Calculated properties

Q: What does r2SCAN give for V$_{13}$S$_{25}$ in #147 (remark: the magnetic order is undecided)?
A: The largest site-resolved magnetic moment is 1.81 μ_B, the volume magnetization μ$_{0M}$ is 0.25 T and the E(lowest non-FM order) − E(FM) is 2 meV per magnetic atom.

Task: estimate the r2SCAN result for Ba3NiO4 in R3c (remark: the magnetic order is undecided).
Answer: largest site-resolved magnetic moment 1.37 μ_B, volume magnetization μ$_{0M}$ 0.16 T and E(lowest non-FM order) − E(FM) -1 meV per magnetic atom

Task: estimate the r2SCAN result for SrV$_3$Si$_2$ in #123.
Answer: largest site-resolved magnetic moment 0.53 μ_B, volume magnetization μ$_{0M}$ 0.00 T, magnitude of the spin polarisation P at the Fermi energy 0.00 % and E(lowest non-FM order) − E(FM) -4 meV per magnetic atom

Q: What does r2SCAN give for Co15Ni2Sn in P4/nmm (remark: the magnetic order is undecided)?
A: The largest site-resolved magnetic moment is 1.98 μ_B, the volume magnetization μ$_{0M}$ is 1.59 T, the magnitude of the spin polarisation P at the Fermi energy is 56 % and the E(lowest non-FM order) − E(FM) is 0.0 meV per magnetic atom.

Q: What does r²SCAN+rVV10 give for Cu$_2$Mg$_3$(AsO$_4$)$_3$ in #15 (remark: the magnetic order is undecided)?
A: The largest site-resolved magnetic moment is 0.68 μ_B, the volume magnetization μ$_{0M}$ is 0.00 T and the E(lowest non-FM order) − E(FM) is -1 meV per magnetic atom.

Task: estimate the HSE06 result for Rb$_2$KMoCl$_6$ in #225.
Answer: largest site-resolved magnetic moment 2.07 μ_B, volume magnetization μ$_{0M}$ 0.00 T and E(lowest non-FM order) − E(FM) -2 meV per magnetic atom

Q: What does r2SCAN give for HfFe$_4$As$_2$ in #136?
A: The largest site-resolved magnetic moment is 2.59 μ_B, the volume magnetization μ$_{0M}$ is 1.16 T, the magnitude of the spin polarisation P at the Fermi energy is 58 % and the E(lowest non-FM order) − E(FM) is 57.1 meV per magnetic atom.

Task: estimate the r2SCAN result for copper selenite (CuSeO$_3$) in #2.
Answer: largest site-resolved magnetic moment 0.67 μ_B, volume magnetization μ$_{0M}$ 0.00 T and E(lowest non-FM order) − E(FM) -17 meV per magnetic atom
Experiment gives CuSeO3 (Pnma) a saturation moment per atom of 0.16 μB (powder, SQUID magnetometry in 1 T). Experiment gives CuSeO3 (monoclinic, P21/c) an ordered moment of 0.46 μB (for Cu, 1.5 K, neutron diffraction).

Q: What does r2SCAN give for Li$_6$V$_2$O$_7$ in #2?
A: The largest site-resolved magnetic moment is 0.73 μ_B, the volume magnetization μ$_{0M}$ is 0.00 T and the E(lowest non-FM order) − E(FM) is -24 meV per magnetic atom.

Task: estimate the r²SCAN+U result for cobalt arsenate (Co$_3$(AsO$_4$)$_2$) in #166.
Answer: largest site-resolved magnetic moment 2.63 μ_B, volume magnetization μ$_{0M}$ 0.00 T and E(lowest non-FM order) − E(FM) -8 meV per magnetic atom

Task: estimate the r²SCAN+rVV10 result for Nd2N in R-3m (remark: 4f moments left out).
Answer: largest site-resolved magnetic moment 0.07 μ_B, volume magnetization μ$_{0M}$ 0.11 T and magnitude of the spin polarisation P at the Fermi energy 13 %

Q: What does r2SCAN give for Mg$_2$InO$_4$ in #8 (remark: the magnetic order is undecided)?
A: The largest site-resolved magnetic moment is 0.09 μ_B and the magnitude of the spin polarisation P at the Fermi energy is 87 %.

Task: estimate the r²SCAN+U result for CrRh$_3$O$_6$ in #7.
Answer: largest site-resolved magnetic moment 2.40 μ_B, volume magnetization μ$_{0M}$ 0.00 T and E(lowest non-FM order) − E(FM) -3 meV per magnetic atom

Q: What does r2SCAN give for ScMnPt6 in P4/mmm?
A: The largest site-resolved magnetic moment is 4.11 μ_B, the volume magnetization μ$_{0M}$ is 0.44 T, the magnitude of the spin polarisation P at the Fermi energy is 15 % and the E(lowest non-FM order) − E(FM) is 6 meV per magnetic atom.

Task: estimate the r²SCAN+rVV10 result for rhodium dioxide (RhO$_2$) in #87 (remark: the magnetic order is undecided).
Answer: largest site-resolved magnetic moment 0.33 μ_B, volume magnetization μ$_{0M}$ 0.00 T, magnitude of the spin polarisation P at the Fermi energy 0.00 % and E(lowest non-FM order) − E(FM) -1 meV per magnetic atom

Task: estimate the r2SCAN result for Ag$_3$F$_8$ in #14 (remark: the magnetic order is undecided).
Answer: largest site-resolved magnetic moment 0.54 μ_B and volume magnetization μ$_{0M}$ 0.08 T